Calculated properties

formula	symmetry	case	measured	theory	result
SrRuP	P4/nmm	-	-	DFT-PBEsol	lowest optical phonon frequency at Γ (imaginary shown as negative) 85.49 1/cm
TiCuF6	Fm-3m	-	-	SevenNet-0 (machine-learned potential)	lowest optical phonon frequency at Γ (imaginary shown as negative) -40.86 1/cm
monoclinic WMgO4	-	+2% biaxial strain in the (001) plane, other dimensions held	-	DFT-r2SCAN	lowest optical phonon frequency at Γ (imaginary shown as negative) 87.16 1/cm
Ba3Cu2O5	Immm	-	-	DFT-r2SCAN	lowest optical phonon frequency at Γ (imaginary shown as negative) 69.58 1/cm
Ti6O	P-31m	+1.2% uniaxial strain along [0001]	-	DFT-PBEsol	lowest optical phonon frequency at Γ (imaginary shown as negative) 142.4 1/cm
CaSrBa2S4	P2/m	-	-	DFT-PBEsol	lowest optical phonon frequency at Γ (imaginary shown as negative) 68.77 1/cm; average high-frequency dielectric constant 5.088; directionally averaged lattice thermal conductivity κL at 300 K 4.057 W/(m·K); Tr(κL)/3 at 300 K with zero isotopic mass variance 4.077 W/(m·K); directionally averaged long-wavelength refractive index 2.256
Al5N2PAs2	Cm	-	-	DFT-PBEsol	lowest optical phonon frequency at Γ (imaginary shown as negative) 77.23 1/cm
SnCaO3	Cmcm	+2% uniaxial strain along [100]	-	DFT-PBEsol	lowest optical phonon frequency at Γ (imaginary shown as negative) 82.95 1/cm; average high-frequency dielectric constant 4.402; directionally averaged long-wavelength refractive index 2.098
TeSbBr	P3m1	-	-	r2SCAN+D3(BJ)	lowest optical phonon frequency at Γ (imaginary shown as negative) 70.59 1/cm; directionally averaged lattice thermal conductivity κL at 300 K 1.948 W/(m·K); lattice contribution to the thermal conductivity normal to the c axis at 300 K 2.576 W/(m·K); lattice thermal conductivity κL along c at 300 K 0.693 W/(m·K); Tr(κL)/3 at 300 K with zero isotopic mass variance 1.958 W/(m·K)
PdTi2Sb3	P-4m2	on the lattice of Hf2PdSb3	-	DFT-HSE06	lowest optical phonon frequency at Γ (imaginary shown as negative) 36.56 1/cm
TaLuO4	C2/m	-	TaLuO4 (M'-type fergusonite, P2/a, P2/c): electronic permittivity 4.18 (ceramic, 300 K, infrared reflectivity fit)	DFT-PBEsol	lowest optical phonon frequency at Γ (imaginary shown as negative) 53.52 1/cm; average high-frequency dielectric constant 4.131; directionally averaged lattice thermal conductivity κL at 300 K 7.472 W/(m·K); Tr(κL)/3 at 300 K with zero isotopic mass variance 7.475 W/(m·K); directionally averaged long-wavelength refractive index 2.033
Al3Cu2RhZr3	P-62m	-	-	DFT-PBEsol	lowest optical phonon frequency at Γ (imaginary shown as negative) 127.5 1/cm; ρph(300 K) in the ab plane 75.37 μΩ-cm; phonon-limited electrical resistivity ρc at 300 K 41.32 μΩ-cm; electron-phonon coupling strength λ 0.423; electronic mean free path at T = 300 K 3.258 nm